Ti4CdCu3O12 (Im-3, 40 atoms per cell, diffraction) was studied experimentally, and its cell volume V equals 403.6 Å³.
As measured, TiCoSn (F-43m, Z = 4, diffraction) is found to have a cell volume V of 217 Å³.
As measured, NaFeF4 (P21/c, Z = 4, diffraction) is found to have a cell volume V of 311.8 Å³.
C6H5O3N (P212121, Z = 4, diffraction) was studied experimentally, and its cell volume V equals 599.1 Å³.
As measured, Al8Cu4Dy (Mn12Th type, I4/mmm, Z = 2) is found to have a cell volume V of 391.1 Å³.
As measured, HgI (I4/mmm, 8 atoms per cell, 150 K, diffraction) is found to have a cell volume V of 279.4 Å³.
As measured, Tl2Mn2(SO4)3 (langbeinite, P213, 76 atoms per cell, X-ray powder diffraction) is found to have a cell volume V of 1069 Å³.
Nb4O5 (P42/nmc, Z = 2, diffraction) was studied experimentally, and its cell volume V equals 213 Å³.
KHoS2 (R-3m, hexagonal axes, Z = 3, 303 K, diffraction) was studied experimentally, and its cell volume V equals 304.6 Å³.
CuAl2 (stable tetragonal, I4/mcm, Z = 4) was studied experimentally, and its cell volume V equals 178.3 Å³.
As measured, NiO (rock salt (B1), cubic description, Fm-3m, 8 atoms per cell, powder X-ray diffraction) is found to have a cell volume V of 72.92 Å³.
Fe3Pt (L1_2, Pm-3m, 4 atoms per cell, ordered, below 850 C) was studied experimentally, and its cell volume V equals 51.9 Å³.